First-principles data

Nb₄AlC₃ [P6₃/mmc, hexagonal]
functional: B3LYP
isotropic shear modulus: 150 GPa
Young's modulus (isotropic average): 366 GPa
isotropic transverse contraction ratio: 0.221
C11: 436 GPa
C12: 118 GPa
C13: 132 GPa
lab value: shear modulus 127 GPa (413 MAX phase), Young's modulus 306 GPa, Poisson's ratio 0.2 (413 MAX phase)

NaMgF₃ [Pnma, orthorhombic]
functional: MS2
isotropic shear modulus: 46.0 GPa
Young's modulus (isotropic average): 115 GPa
isotropic transverse contraction ratio: 0.252
C11: 145 GPa
C12: 45.5 GPa
C13: 55.5 GPa
lab value: shear modulus 46.7 GPa (perovskite, 298 K, Voigt-Reuss-Hill average)

hcp Mg [P63/mmc]
functional: r2SCAN+D3
isotropic shear modulus: 24.0 GPa
Young's modulus (isotropic average): 60.3 GPa
isotropic transverse contraction ratio: 0.259
C11: 73.2 GPa
C12: 31.2 GPa
C13: 21.6 GPa
lab value: shear modulus 17 GPa (approximate engineering value), Young's modulus 44.7 GPa, Poisson's ratio 0.28 (polycrystal, 293 K), C11 59.3 GPa (hexagonal, single crystal, 298 K), C12 26.2 GPa (hexagonal, single crystal, 293 K, ultrasonic), C13 21.4 GPa (single crystal)

LiGaO2 [Pna21]
functional: revPBE+D3
isotropic shear modulus: 46.2 GPa
Young's modulus (isotropic average): 119 GPa
isotropic transverse contraction ratio: 0.284
C11: 169 GPa
C12: 72.2 GPa
C13: 54.2 GPa